Calculated properties

LiCa4B3N6 (Im-3m) | HSE06 | calculated minimum vertical gap between the valence and conduction bands: 4.18 eV | bandgap calculated with spin–orbit coupling (SOC): 3.35 eV
Na4RaSb2 (R-3m) | HSE06 | calculated minimum vertical gap between the valence and conduction bands: 1.27 eV | bandgap calculated with spin–orbit coupling (SOC): 1.05 eV | calculated SOC-corrected minimum direct gap: 1.05 eV
Hg3Se2Cl2 (I2_13) | HSE06 | calculated minimum vertical gap between the valence and conduction bands: 2.96 eV | bandgap calculated with spin–orbit coupling (SOC): 2.87 eV | calculated SOC-corrected minimum direct gap: 2.94 eV [lab value: band gap 3.2 eV (diffuse reflectance), band gap 3.2 eV]
VO2 (Pca2_1) | r2SCAN+U | calculated minimum vertical gap between the valence and conduction bands: 0.71 eV
ZnGaSnSb3 (Imm2) | HSE06 | calculated minimum vertical gap between the valence and conduction bands: 0.32 eV | bandgap calculated with spin–orbit coupling (SOC): 0.12 eV | calculated SOC-corrected minimum direct gap: 0.12 eV
Tl2ZnVF6 (Fm-3m) | HSE06 | calculated minimum vertical gap between the valence and conduction bands: 2.47 eV | bandgap calculated with spin–orbit coupling (SOC): 2.30 eV
ZnCr2PaO8 (F222) | HSE06 | calculated minimum vertical gap between the valence and conduction bands: 2.20 eV | bandgap calculated with spin–orbit coupling (SOC): 2.13 eV
C12H14CoLiN10O2 (C2/c) | HSE06 | calculated minimum vertical gap between the valence and conduction bands: 6.11 eV | bandgap calculated with spin–orbit coupling (SOC): 6.07 eV
Cs3Mg2ZnAs3 (Pmmn) | HSE06+D3 | calculated minimum vertical gap between the valence and conduction bands: 1.47 eV | bandgap calculated with spin–orbit coupling (SOC): 1.30 eV | D_calc: 4.92 g cm⁻³ | energy relative to competing phases: -1 meV per atom
BaY2ZnO5 (Pnma) | HSE06+D3 | calculated minimum vertical gap between the valence and conduction bands: 4.76 eV
La2Be2O5 (C2/c) | HSEsol | calculated minimum vertical gap between the valence and conduction bands: 5.74 eV | D_calc: 6.25 g cm⁻³ | energy relative to competing phases: 6 meV per atom [lab value: density 6.061 g/cm³ (monoclinic, single crystal)]
Rb2WO4 (C2/m) | HSE06 | calculated minimum vertical gap between the valence and conduction bands: 6.31 eV | bandgap calculated with spin–orbit coupling (SOC): 6.17 eV
Ba2ZnBi2 (Ibam) | HSE06 | calculated minimum vertical gap between the valence and conduction bands: 0.82 eV
Fr4PtS (P4/mmm) | r²SCAN | calculated minimum vertical gap between the valence and conduction bands: 1.17 eV | bandgap calculated with spin–orbit coupling (SOC): 0.83 eV | calculated SOC-corrected minimum direct gap: 0.85 eV
C8H16B2CaN4 (Ccce) | r2SCAN+rVV10 | calculated minimum vertical gap between the valence and conduction bands: 3.30 eV
Rb2K4Zn2O5 (C2/m) | HSE06 | calculated minimum vertical gap between the valence and conduction bands: 3.00 eV | bandgap calculated with spin–orbit coupling (SOC): 2.96 eV
AgInGeSe4 (I-4) | HSE06 | calculated minimum vertical gap between the valence and conduction bands: 1.88 eV | bandgap calculated with spin–orbit coupling (SOC): 1.80 eV [lab value: AgInGeSe4 (tetragonal): band gap 1.58 eV]
CuIn3P2S2 (P-4m2) | HSE06 | calculated minimum vertical gap between the valence and conduction bands: 1.02 eV
Ba2ZnTe2F2 (P-4m2) | HSE06 | calculated minimum vertical gap between the valence and conduction bands: 2.39 eV | bandgap calculated with spin–orbit coupling (SOC): 2.12 eV | calculated SOC-corrected minimum direct gap: 2.12 eV
Cs2AgCrS4 (Fddd) | HSE06 | calculated minimum vertical gap between the valence and conduction bands: 0.98 eV
Cs4MgTl4Sn8 (Immm) | HSE06 | calculated minimum vertical gap between the valence and conduction bands: 1.39 eV | bandgap calculated with spin–orbit coupling (SOC): 1.24 eV
Bi3TiSbO9 (P2_1) | r²SCAN | calculated minimum vertical gap between the valence and conduction bands: 3.44 eV | bandgap calculated with spin–orbit coupling (SOC): 3.04 eV
CsCuTiSe3 (P21/m) | HSE06 | calculated minimum vertical gap between the valence and conduction bands: 0.82 eV | bandgap calculated with spin–orbit coupling (SOC): 0.69 eV | calculated SOC-corrected minimum direct gap: 0.79 eV
Sr4FeIrO8 (Cmmm) | HSE06 | calculated minimum vertical gap between the valence and conduction bands: 1.04 eV
BaTcO4Cl (C2/m) | HSE06 | calculated minimum vertical gap between the valence and conduction bands: 3.07 eV | bandgap calculated with spin–orbit coupling (SOC): 2.90 eV
Pr2US5 (Pnma) | r²SCAN (remark: 4f levels left out) | calculated minimum vertical gap between the valence and conduction bands: 0.27 eV
ZrTa2O7 (P2_1/c) | r2SCAN+rVV10 | calculated minimum vertical gap between the valence and conduction bands: 3.90 eV
Mg2Al2Se5 (P-3m1) | HSE06 | calculated minimum vertical gap between the valence and conduction bands: 2.14 eV | bandgap calculated with spin–orbit coupling (SOC): 2.00 eV | calculated SOC-corrected minimum direct gap: 2.00 eV
KGdPdO3 (C2/m) | HSE06 | calculated minimum vertical gap between the valence and conduction bands: 2.71 eV
Ba2Eu2BiSbO (I4mm) | HSE06 | calculated minimum vertical gap between the valence and conduction bands: 0.30 eV
LiNiPO4 (Cmcm) | r2SCAN+U+rVV10 | calculated minimum vertical gap between the valence and conduction bands: 4.06 eV [lab value: LiNiPO4 (Pnma): optical gap 5.1 eV (powder, main absorption edge in diffuse reflectance)]
OsPt2Sb2As2Te2 (Pca21) | HSE06 | calculated minimum vertical gap between the valence and conduction bands: 0.56 eV | bandgap calculated with spin–orbit coupling (SOC): 0.26 eV